Reported measurements

composition, source, volume of the conventional unit cell [Å³]
"Co2P3H3PbO9 (R3m, hexagonal axes, 54 atoms per cell, 293 K, diffraction)", experimental, 623.6
"Re (P63/mmc, 2 atoms per cell)", experimental, 29.36
"BiFeO3 (rhombohedral distorted perovskite, R3c, hexagonal axes, 30 atoms per cell, 300 K, hexagonal setting, X-ray powder diffraction refinement)", experimental, 374.2
"SnO (tetragonal, P4/nmm, Z = 2)", experimental, 69.91
"EuIrGe3 (tetragonal BaNiSn3-type, I4mm, Z = 2, powder XRD)", experimental, 197.1
"NbSe2 (2H, P63/mmc, Z = 2, single crystal)", experimental, 129.2
"Ba3NiSb2O9 (6H-A hexagonal perovskite, P63/mmc, 30 atoms per cell, powder, diffraction)", experimental, 424.6
"KGaSe2O6 (Pnma, 40 atoms per cell, 173 K, diffraction)", experimental, 581.1
"Cs2S2O6 (K1_2 type, P63mc, 20 atoms per cell)", experimental, 402.4
"BaFe2O4 (Pnma, Z = 16, diffraction)", experimental, 1762
"LuNi4P2 (P42/mnm, Z = 2, polycrystal, powder X-ray diffraction)", experimental, 177.9
"C4H4NO (P-1, 40 atoms per cell, 100 K, diffraction)", experimental, 343.7